Simulation summary

chernovite (yttrium arsenate) by r2SCAN, Reuss's bound at 300 K -> BR (300 K, r2SCAN) 131.5 GPa [measured: bulk modulus 142 GPa (zircon, powder, 300 K, high-pressure XRD)]
La₂NiGa₁₀ (I4/mmm, #139) by r2SCAN+rVV10, Reuss's bound at 300 K -> BR (300 K, r2SCAN) 80.2 GPa
ScNi₂ (Fd-3m, #227) by r2SCAN, Reuss's bound at 300 K -> BR (300 K, r2SCAN) 148.5 GPa
CaScO(BO₃) (Pnma, #62) by r2SCAN, Reuss's bound at 300 K -> BR (300 K, r2SCAN) 114.8 GPa